TlAcNb2O7 in P4/mmm by DFT (r2SCAN) => first-neighbor distance r(Nb–O) 1.77 Å, first-neighbor distance r(Ac–O) 2.75 Å, first-neighbor distance r(Tl–O) 3.13 Å
Cu2ZnTiS4 in I-4, No. 82, temperature: 600, bands: hse06, doping: 21 by r²SCAN's bands fitted to HSE06's (with spin-orbit coupling) => HSE06+SOC band gap of the bands used (negative for band overlap) 1.79 eV
CrIrBe4 in F-43m, No. 216 by DFT (r2SCAN) => reflection dip wavelength λ_dip 460 nm, R at the reflectance dip 43 %
wolframite-type MgWO4 by TM => atomic volume 11.0 A^3/atom; vs experiment: volume = 11.00 Å³/atom (diffraction)
Ag2CdSnSe3S in Cm, No. 8 by r²SCAN+rVV10 => bulk modulus 53 GPa
La2CoAgIn in P4/mmm, No. 123 by DFT (r2SCAN) => ħω_p 3.46 eV, square root of the mean-square Fermi velocity 3.85 ×10⁵ m/s, λ × ρ0 18.2 ×10⁻¹⁶ Ω m², ωp,min 2.80 eV, ωp,max 3.75 eV, ρλ product along the best axis 16.1 ×10⁻¹⁶ Ω m²
InGaAs2(100) [zincblende (110)]/InGaO3(11-20) interface by r²SCAN+rVV10 with HSE06 band edges => Ev(InGaAs2) - Ev(InGaO3) 3.07 eV, Ec(InGaAs2) - Ec(InGaO3) 0.33 eV
C16H16Cl2N4O6 in P-1, No. 2 by r²SCAN+rVV10 => C11 24.1 GPa, C12 15.6 GPa, C13 12.0 GPa, C22 29.9 GPa, C23 11.1 GPa, C33 28.1 GPa
La2CoInO6 in P21/c, No. 14, temp. 600 K by r²SCAN+U => lattice thermal conductivity κL 2.3 W/m·K, phonon thermal conductivity of the isotopically pure crystal 2.3 W/m·K, lattice thermal conductivity including grain-boundary scattering (100 nm grains) 2.0 W/m·K, lattice contribution to the thermal diffusivity 0.75 mm²/s, isochoric heat capacity Cv 3.12 MJ/(m³ K), anharmonic phonon linewidth as a percentage of phonon frequency (weighted by heat capacity) 5.5
La2Pt4GaSi3 in P-4m2, No. 115 by DFT (r2SCAN) => 4s orbital population per Ga atom (occupied states) 1.1, band center ε_4s − EF of occupied Ga states -6.88 eV, 4p orbital population per Ga atom (occupied states) 2.1, band center ε_4p − EF of occupied Ga states -3.60 eV, 3p orbital population per Si atom (occupied states) 2.8, band center ε_3p − EF of occupied Si states -3.90 eV
SeS2 in P-3m1, No. 164 by HSE06+D3, of the electrons alone, at long wavelengths => index of refraction 4.446, Δn 2.077
CaMgIr in P-62m, No. 189 by DFT (r2SCAN) => CIE 1976 lightness 78, redness (a*) 4, colour coordinate b* 1, C* 4
PuTi2O6 in C2/m, No. 12 by r²SCAN+U => magnetic moment per atom 0.44 μ_B/atom
Ti3RePd2 in P4/mmm, No. 123, at the lattice parameters of Ti3ReNi2 by OFR2 => density of states within about 0.2 eV of the Fermi energy 0.930 states/eV per atom
Ca4Ti3O10 in Pbca by r²SCAN+U => modulus of rigidity (G) 90 GPa, Young's modulus of elasticity 228 GPa
AgOs(PO4)2 in C2/m, No. 12 by DFT (r2SCAN) => ΔE to next VB (same spin) 0.01 eV
Mg2AgSn in P4/mmm, No. 123 by DFT (r2SCAN) => 4d orbital population per Ag atom (occupied states) 9.9, band center ε_4d − EF of occupied Ag states -5.47 eV, 5s orbital population per Sn atom (occupied states) 1.8, band center ε_5s − EF of occupied Sn states -7.20 eV, 5p orbital population per Sn atom (occupied states) 3.4, band center ε_5p − EF of occupied Sn states -3.11 eV
Ba3Ge2N2 in P21/m, No. 11, (20-1) surface, outermost layer Ba, subsurface Ba and BaGeN by r²SCAN+rVV10 => isotropic part of the surface stress tensor (positive for tension) 0.4 N/m
RaSrMgMoO6 in F-43m, No. 216 by r²SCAN+D3(BJ) => lowest zone-centre optic mode frequency (negative when imaginary) 53.62 cm^-1, ε∞ (isotropic average) 4.487, direction-averaged n(0) 2.118, optical anisotropy Δn (ne − no) 0.000
Sr2AuSi in Amm2, No. 38 by DFT (r2SCAN) => total DOS at the Fermi energy calculated with SOC 0.48 per eV per atom
Ti3Tc2Ag in P4/mmm, No. 123 by DFT (r2SCAN) => main component Vzz of the EFG tensor at Tc 4.88 ×10²¹ V/m², asymmetry parameter of the electric field gradient at Tc 0.00, absolute value of the nuclear quadrupole coupling constant of technetium 15.2 MHz, position of the highest-frequency peak in the technetium NQR spectrum 2.54 MHz, main component Vzz of the EFG tensor at Ag -8.86 ×10²¹ V/m², asymmetry parameter of the electric field gradient at Ag 0.00
Hf2Zr2S5Se3 in Pm by r²SCAN+D3(BJ) => conduction-band effective mass 0.49 mₑ
NiCr2GeO6 in R3, No. 146 by r²SCAN+U and HSE06 => C15 7.6 GPa
zinc-blende PdH by DFT (r2SCAN) => magnetic moment per atom 0.00 μ_B/atom